Computed values

Y$_3$PdNiCuIn$_3$ in P$\bar{6}$, no. 174; r²SCAN; bulk modulus: 90 GPa
calcium selenite in Pnma, no. 62; r²SCAN; u$_{rms}$(Ca) along a at 298 K: 0.097 Å; RMS atomic displacement (Ca, b axis, 298 K): 0.091 Å; square root of the c-axis mean-square displacement (MSD) of Ca at 298 K: 0.092 Å; u$_{rms}$(Se) along a at 298 K: 0.083 Å; RMS atomic displacement (Se, b axis, 298 K): 0.093 Å; square root of the c-axis mean-square displacement (MSD) of Se at 298 K: 0.081 Å
Ni$_2$In$_3$ in P$\bar{3}$m1, no. 164, (11$\bar{2}$0)-plane biaxial strain: +1%; r²SCAN; mean density of states in a window of roughly ±0.2 eV centred on E$_F$: 0.312 states/eV per atom; elastic strain energy: 1.993 meV per atom; ⟨σ$_∥$⟩ (tension positive): 1.851 GPa
vanadium monoxide in Pmmn, no. 59; r²SCAN; magnetic moment per atom: 0.00 μ_B/atom
orthorhombic dimanganese boride; r²SCAN; NN B–B separation: 2.09 Å; minimum Mn–B interatomic distance: 2.17 Å
Ti$_5$P$_2$ in C2/c, no. 15; r²SCAN; minimum Ti–P interatomic distance: 2.45 Å
Rb$_2$CaNiF$_6$ in Fm$\bar{3}$m, no. 225; HSE; computed band gap: 6.67 eV
Sr2BiSnS5 in Cmc21; r²SCAN+rVV10; plasma frequency: 2.25 eV; root-mean-square Fermi velocity: 5.61 ×10⁵ m/s; product of resistivity and mean free path: 65.6 ×10⁻¹⁶ Ω m²; minimum plasma energy ħω_p: 0.25 eV; ω$_p$,max: 3.82 eV; figure of merit ρλ along the optimal transport axis: 23.9 ×10⁻¹⁶ Ω m²
SrCaYRuO$_6$ in Pc, no. 7; r²SCAN; magnetic moment per atom: 0.00 μ_B/atom
2H-niobium disulfide, (0001)-plane biaxial strain: +2.4%; BEEF-vdW; mean density of states in a window of roughly ±0.2 eV centred on E$_F$: 1.041 states/eV per atom; elastic strain energy: 15.24 meV per atom; ⟨σ$_∥$⟩ (tension positive): 4.754 GPa
SnGe$_{12}$Si in R3m, no. 160; PET-OMAD-S (machine-learned potential); lowest optical phonon frequency at Γ (imaginary shown as negative): 30.21 cm-1
barium titanate in C2/c, no. 15, temp. 300 K; r²SCAN; median free path of the heat carriers: 3.5 nm; median velocity of the phonons responsible for heat conduction: 2.3 km/s; median relaxation time τ of the heat carriers: 2.3 ps
Rb$_2$Au$_6$SnPb in R3m, no. 160; TASK; strong optical absorption onset E$_{onset}$ at 10 μm⁻¹: 0.820 eV; power reflection coefficient at 589 nm: 39.68 %; refractive index at a wavelength of 589 nm: 2.518; optical constant k at λ = 589 nm: 2.079; refractive index at a wavelength of 193 nm: 1.086; optical constant k at λ = 193 nm: 1.365
SrCaZn$_4$ in F$\bar{4}$3m, no. 216; r²SCAN; imaginary part of the dielectric constant due to interband transitions at 0.5 eV: 58; imaginary part of the dielectric constant due to interband transitions at 0.75 eV: 41; imaginary part of the dielectric constant due to interband transitions at 1 eV: 34; imaginary part of the dielectric constant due to interband transitions at 1.25 eV: 44; imaginary part of the dielectric constant due to interband transitions at 1.5 eV: 23; imaginary part of the dielectric constant due to interband transitions at 2 eV: 7.1
TiTa$_2$O$_6$ in P4$_2$/mnm, no. 136; r²SCAN+U shifted to the HSE06 gap; RI at 589 nm (polarization ⊥ c): 2.23; refractive index n$_c$ at 589 nm: 2.82
La2ScTaO7 in Imma, electrons; r²SCAN with spin–orbit coupling; thermoelectric power at 600 K and a carrier density of 1e+18 cm⁻³: -701 μV K⁻¹; thermoelectric power at 600 K and a carrier density of 1e+19 cm⁻³: -502 μV K⁻¹; thermoelectric power at 600 K and a carrier density of 1e+20 cm⁻³: -305 μV K⁻¹; thermoelectric power at 600 K and a carrier density of 1e+21 cm⁻³: -113 μV K⁻¹
GeIBr$_2$ in C2/m, no. 12, under 6 GPa pressure; RS-DDH; computed band gap: 3.11 eV
VMo$_3$ in Fm$\bar{3}$m, no. 225; r²SCAN; average Bader charge of V: 0.74 e; average Bader charge of Mo: -0.25 e
Cs$_2$RbScF$_6$ in Fm$\bar{3}$m, no. 225; r²SCAN; m*$_{DOS}$ (electrons): 0.48 mₑ; CB effective density of states at 300 K: 8.2e+18 cm⁻³; energy of the next conduction band above the lowest one: 0.25 eV; effective mass of a hole (m*$_h$): 21 mₑ; DOS effective mass m*$_{DOS}$ (holes): 39 mₑ; effective valence band density of states (300 K): 6.1e+21 cm⁻³
KCr$_3$F$_9$ in Amm2, no. 38; r²SCAN+U; volume: 14.4 Å^3/atom
V2O2IBr3 in P1; r²SCAN+rVV10; volume: 22.4 Å^3/atom
Y3Fe2Ni7 in R-3m; r²SCAN (remark: metallic, and in good metals electrons carry most of the heat); B/G: 2.14; compressional wave velocity: 5.34 km/s; transverse speed of sound: 2.87 km/s; average sound velocity: 3.20 km/s; Θ$_D$: 391 K; κ$_L$,min: 1.0 W m-1 K-1
AgNbO3 in Pbcm; r²SCAN0; computed E$_g$^dir: 4.36 eV; vs lab value: optical gap = 2.8 eV (roughly, at an unstated temperature, by optical absorption, on a polycrystal)
D019 Ti$_3$In in P6$_3$/mmc, no. 194, vanadium at the titanium position, 1 of 18 replaced; GGA-PBEsol; substitution energy: 0.49 eV
Sr$_2$ZnSi$_3$ in Fmmm, no. 69; r²SCAN; wavelength of the dip in reflectivity: 620 nm; reflectivity at the dip wavelength: 27 %
BaMnIrP2 in I-4m2; r²SCAN; electric field gradient V$_{zz}$ at Ba: -8.84 ×10²¹ V/m²; EFG asymmetry parameter η at the Ba site: 0.05; Ba quadrupolar coupling magnitude: 50.4 MHz; Ba NQR frequency ν$_{NQR}$ (highest line): 25.2 MHz; EFG asymmetry parameter η at the Mn site: 0.06
(331)-oriented Cd$_3$ZnSe$_4$ surface in P$\bar{4}$3m, no. 215; r²SCAN+rVV10; surface energy per unit area: 0.61 J/m²
Sr4GaAl in P4/mmm; r²SCAN; Ga magnetic moment: 0.15 μ_B; Al magnetic moment: -0.15 μ_B
C$_{16}$H$_{12}$Br$_2$CuN$_2$O$_2$ in P$\bar{1}$, no. 2; r²SCAN+rVV10; minimum H–C interatomic distance: 1.08 Å; minimum N–C interatomic distance: 1.28 Å; minimum C–O interatomic distance: 1.30 Å; NN C–C separation: 1.37 Å; minimum C–Br interatomic distance: 1.90 Å; minimum Cu–O interatomic distance: 1.91 Å
Cu$_2$Au$_2$In in C2/m, no. 12; r²SCAN; average atomic basin volume of copper from Bader analysis: 12.4 Å3; average atomic basin volume of gold from Bader analysis: 19.6 Å3; average atomic basin volume of indium from Bader analysis: 15.5 Å3
Bi$_3$ScCr$_2$O$_{12}$ in C2/c, no. 15; r²SCAN shifted to the HSE06 gap; refractive index along the b axis at 589 nm: 2.44; refractive index (589 nm, 32° from c): 2.53; RI at 589 nm (vibration direction 19° from a): 2.57
tin dioxide in C2/m, no. 12; evGW0@PBEsol; computed band gap: 3.03 eV; vs lab value: SnO2 (rutile, P42/mnm): band gap = 3.59 eV